First-principles data

Q: What does r2SCAN+U give for NaTi2(P2O7)2 in P1?
A: The ΔE_hull is 0.0 meV atom⁻¹ and the crystal density is 2.93 g cm⁻³.

Q: What does r2SCAN+rVV10 give for Fr4Pd in Cmcm?
A: The crystal density is 4.31 g cm⁻³, the decomposition energy ΔEd (compound minus competing phases) is 61 meV atom⁻¹ and the density of states at the Fermi level is 0.74 per eV per atom.

Q: What does r²SCAN give for Ba2UO5 in C2/c?
A: The occupation n_2p per O atom is 4.8 and the DOS-weighted average of E − E_VBM over occupied O 2p states is -1.71 eV.

Task: estimate the rVV10 result for B1 HoN (remark: 4f levels left out).
Answer: theoretical Eg (direct) 0.52 eV
In experiments on HoN (Fm-3m), the smallest direct gap is 1.48 eV (film, optical spectroscopy).